Computed values

Crystal & Symmetry & Case & experiment & Method & Average volume per atom [Å³/atom] \\
\hline
Ca₂AlGe₂ & P4/mbm, No. 127 & - & - & PBEsol & 21.8 \\
CuAsTe & P21/c & - & - & rev-vdW-DF2 & 24.3 \\
CaTiMoO₆ & P312, No. 149 & uniaxially strained by +2% along [0001] & - & PBEsol & 12.6 \\
BaCuSbF & P4/nmm & - & - & r²SCAN+rVV10 & 22.4 \\
wurtzite CdSe & P63mc & - & volume 28.05 Å³/atom (diffraction) & rSCAN & 28.8 \\
WMoGe₂Si₂ & P4/mmm, No. 123 & - & - & PBE & 14.5 \\
Li₅VOF₅ & P4/mmm, No. 123 & - & - & HSE06 & 8.7 \\
L12 TiPt3 & Pm-3m & - & volume 14.80 Å³/atom (diffraction) & PBEsol & 14.8 \\
rutile RhO₂ & - & - & - & MACE-MPA-0 (machine-learned potential) & 10.9 \\
Cs₂BeTiO₄ & F-43m, No. 216 & - & - & r2SCAN & 16.3 \\
Mn₃GeH & Pm-3m, No. 221 & - & - & r2SCAN & 11.4 \\
CuFeS₂ & I-42d, No. 122 & - & volume 18.22 Å³/atom (diffraction) & r²SCAN+rVV10 & 17.8 \\
NaLiBaZn & P4mm, No. 99 & - & - & r2SCAN & 31.5 \\
BaAl₂Si₂ & I4/mmm, No. 139 & - & BaAl2Si2 (Pnma): volume 23.17 Å³/atom (90 K, diffraction) & r²SCAN+rVV10 & 22.7 \\
ordered Nb₀.₅Ta₀.₅W & Cmm2, No. 35 & - & - & rev-vdW-DF2 & 16.8 \\
Na₂OsO₄ & P-62m, No. 189 & ε_biax = -2.4% in the (0001) plane & - & MACE-MPA-0 (machine-learned potential) & 12.0 \\
fergusonite LaNbO4 & C2/c & - & volume 13.85 Å³/atom (diffraction) & r2SCAN & 14.0 \\
Li₂CuP & P6₃/mmc, No. 194 & - & volume 13.67 Å³/atom (150 K, diffraction) & PET-OMAD-S (machine-learned potential) & 13.1 \\
BeAl2Se4 & Fd-3m & - & - & r²SCAN+rVV10 & 19.4 \\
Y₂OsAl₄Ge₂ & I4/mmm, No. 139 & - & - & r2SCAN & 19.4 \\
Na₅Ag₂Nb₄O₈ & P-3m1, No. 164 & - & - & r2SCAN & 12.2 \\
MgNi2Sn & Fm-3m & - & volume 14.17 Å³/atom (diffraction) & SCAN & 14.0 \\
Sb₃O₅F₃ & P1, No. 1 & - & - & r²SCAN+D4 & 14.8 \\
LiNiO₂ & C2, No. 5 & - & - & r²SCAN+U & 8.2 \\